Crystal; Space group; System; Method; Calculated minimum vertical band gap [eV]; measured
SrTiO3; R-3; -; optB88-vdW+U; 4.065; SrTiO3 (cubic perovskite, Pm-3m): smallest direct gap 3.77 eV (single crystal, 300 K, spectroscopic ellipsometry)
GaBNAs; Cmm2; -; mTASK; 1.636; -
ordered ZrPtSn0.25Ge0.25Si0.5; Pm; -1.2% uniaxial strain along [001]; GW (G0W0@r2SCAN); 1.543; -
ordered Ga0.4Al0.6P0.2As0.8; Imm2; -; evGW0@r2SCAN; 2.122; -
AuNO2F6; P2/m; at 2 GPa; B3LYP; 4.336; -
ordered CrAl0.5In0.5Se3; Cm; spins alternating (001) planes; rev-vdW-DF2; 0.892; -
Rb2YSbTe4; P2/m; -; evGW0@r2SCAN; 2.054; -
Ga4Al4TeSe7; P3m1; +2% uniaxial strain along [11-20]; optPBE-vdW; 0.711; -